Computed values

Q: What does rev-vdW-DF2 give for orthorhombic PbIBr (Pnma)?
A: The density ρ is 6.78 g/cm³ and the energy relative to competing phases is 2 meV/atom.

Q: What does r2SCAN give for orthorhombic CrO<sub>3</sub> (Ama2)?
A: The density ρ is 2.82 g/cm³ and the energy of cohesion is 4.64 eV/atom.
As measured, CrO3 (Ama2) has a density of 2.74 g/cm³ and a cohesive energy of 4.4911 eV per atom (rhombic, 0 K).

Task: estimate the HSEsol result for B2 CsBr.
Answer: net spin moment 0.00 μB per atom

Task: estimate the PBEsol with Hubbard-I f levels result for perovskite ScEuO<sub>3</sub>.
Answer: calculated E<sub>g</sub> in the Hubbard-I limit (zero or 4f-level-limited) 3.2 eV

Task: estimate the VASP (PBE) result for the strontium defect in Ga<sub>30</sub>In<sub>6</sub>N<sub>36</sub>.
Answer: defect level position above E<sub>v</sub> 0.5164 eV, log₁₀ of the hole capture coefficient C<sub>p</sub> -6.41 cm³/s, peak temperature in deep level transient spectroscopy 242 K and luminescence photon energy 1.80 eV

Task: estimate the r2SCAN result for cubic Be<sub>2</sub>CuIr (Fm-3m).
Answer: density ρ 11.14 g/cm³, energy of cohesion 5.07 eV/atom and electronic DOS g(E<sub>F</sub>) 0.28 per eV per atom

Task: estimate the r2SCAN result for orthorhombic EuLi<sub>2</sub>Ge (Pmmn).
Answer: net spin moment 1.75 μB per atom

Q: What does r2SCAN give for orthorhombic PdNi<sub>2</sub>Mn<sub>3</sub>As<sub>3</sub> (Amm2)?
A: The average volume per atom is 14.5 Å³ per atom.

Task: estimate the PBE result for a two-dimensional structure of Bi<sub>2</sub>Te<sub>3</sub> (biaxially strained in plane by -1%).
Answer: frequency of the lowest Γ-point optical mode (negative values denote imaginary frequencies) 32.88 cm-1

Task: estimate the PBEsol result for trigonal SnGaCaH (P3m1).
Answer: average volume per atom 19.6 Å³ per atom
Experiment gives it a volume of 20.68 Å³/atom (diffraction).

Q: What does r2SCAN+rVV10 give for NiP8 (Cm)?
A: The net spin moment is 0.00 μB per atom.

Task: estimate the linear response in PBEsol result for Sr3Ag2O4Cl2 (I4/mmm).
Answer: total EPC strength 0.23

Task: estimate the PET-MAD, harmonic (on a structure that the potential relaxed and DFT didn't) result for hexagonal ZnCsSb (P6<sub>3</sub>/mmc) (element: Cs).
Answer: minimum optical mode frequency at Γ from a machine-learning force field (MLFF, imaginary modes negative) 37 cm-1, highest Γ-point phonon frequency without LO-TO splitting (machine-learning potential) 197 cm-1, lowest cell-doubling zone-boundary phonon frequency (MLIP, imaginary modes shown as negative) 22 cm-1, MLIP minimum phonon frequency ω<sub>min</sub> (negative if imaginary, otherwise 0) 0 cm-1, maximum phonon frequency (machine-learning potential) 203 cm-1 and MLIP-predicted mean phonon wavenumber 97 cm-1

Task: estimate the PBEsol result for trigonal AlSc<sub>2</sub>Ga<sub>3</sub>P<sub>5</sub>N (P31m).
Answer: density ρ 3.421 g/cm³, mean distance to the closest neighbouring atom 2.236 angstrom, unit cell dimension a 6.705 angstrom, c lattice constant 6.169 angstrom, mean N–neighbor distance (4 nearest neighbors) 2.014 angstrom and mean P–neighbor distance (4 nearest neighbors) 2.439 angstrom

Q: What does PBEsol give for rhombohedral UON (R-3m)?
A: The net spin moment is 0.33 μB per atom.

Task: estimate the r2SCAN+rVV10 result for tetragonal Ag<sub>2</sub>CsPS<sub>4</sub> (I-42m).
Answer: ΔH<sub>f</sub> -0.57 eV/atom

Q: What does DD-r2SCANH with spin-orbit coupling give for rhombohedral V<sub>2</sub>Ta<sub>2</sub>BaO<sub>11</sub> (R-3m)?
A: The calculated energy band gap is 5.02 eV.
As measured, it has a band gap of 2.36 eV (powder, UV-vis diffuse reflectance).

Task: estimate the r2SCAN result for BaRhAs (P63/mmc).
Answer: density ρ 6.88 g/cm³, energy of cohesion 4.34 eV/atom and electronic DOS g(E<sub>F</sub>) 1.06 per eV per atom

Task: estimate the PBEsol result for Ga2TiF6 (R3m).
Answer: ΔH<sub>f</sub> -2.56 eV/atom

Q: What does r2SCAN give for NpPuAs2 (R-3m)?
A: The density ρ is 9.91 g/cm³, the energy relative to competing phases is 6 meV/atom and the energy of cohesion is 4.77 eV/atom.

Task: estimate the GW (G0W0 from PBE) result for trigonal GaAl<sub>2</sub>N<sub>3</sub> (P-3m1).
Answer: calculated energy band gap 4.24 eV
Experiment gives GaAl2N3 (alloy, P63mc) a band gap of 4.87 eV (film, optical transmittance and reflectance).

Q: What does r2SCAN give for rhombohedral CdLaTlSe<sub>3</sub> (R3m) (remark: without LO-TO splitting)?
A: The maximum zone-center phonon frequency (no LO-TO splitting) is 194 cm-1.

Task: estimate the r2SCAN result for rhombohedral Tc<sub>2</sub>ScU (R-3m).
Answer: density ρ 10.57 g/cm³, energy relative to competing phases 9 meV/atom, energy of cohesion 5.77 eV/atom and electronic DOS g(E<sub>F</sub>) 0.67 per eV per atom

Task: estimate the PBEsol result for Ge(111) terminated with 2/3 CH<sub>3</sub> and 1/3 H under −1.5% strain (remark: counted from the hydrogen-terminated face).
Answer: induced surface stress 0.0132 N/m

Task: estimate the HSE06 result for tetragonal MnKF<sub>3</sub> (I4/mcm).
Answer: HSE06 mean altermagnetic band splitting 0.000 eV

Q: What does PBEsol give for trigonal Tl<sub>3</sub>CdTb<sub>2</sub> (P3m1)?
A: The average volume per atom is 25.3 Å³ per atom.

Task: estimate the HSE06 result for tetragonal CrMnKSe<sub>2</sub> (I-4m2).
Answer: largest local moment 4.24 μB and saturation magnetic polarisation J<sub>s</sub> 0.00 T

Task: estimate the r2SCAN with spin-orbit coupling result for LiHg(BF4)F2 (P1).
Answer: energy gap from the r2SCAN meta-GGA with spin-orbit interaction 4.84 eV

Q: What does RPBE give for the (10-10) surface plane of hexagonal PbIn<sub>2</sub>Pt<sub>2</sub> (P6<sub>3</sub>/mmc)?
A: The carbon adsorption energy calculated with the RPBE functional is 3.63 eV, the E<sub>ads</sub> of CH<sub>3</sub> (RPBE) is 0.96 eV and the C adsorption energy minus CH<sub>3</sub> adsorption energy (RPBE) is 2.67 eV.

Task: estimate the GW (G0W0 from r2SCAN) result for PtSiS (Pbca).
Answer: calculated energy band gap 1.80 eV

Task: estimate the PBE+D3(BJ) result for a two-dimensional structure of ordered In<sub>0.5</sub>Ga<sub>0.5</sub>S (180°-twisted bilayer, S-on-S stacking).
Answer: interlayer binding energy of the bilayer 0.185 J m-2

Task: estimate the r2SCAN+rVV10 result for Ni<sub>16</sub>V<sub>6</sub>Si<sub>7</sub> G-phase.
Answer: density ρ 7.26 g/cm³, energy relative to competing phases -16 meV/atom, energy of cohesion 5.40 eV/atom and electronic DOS g(E<sub>F</sub>) 0.65 per eV per atom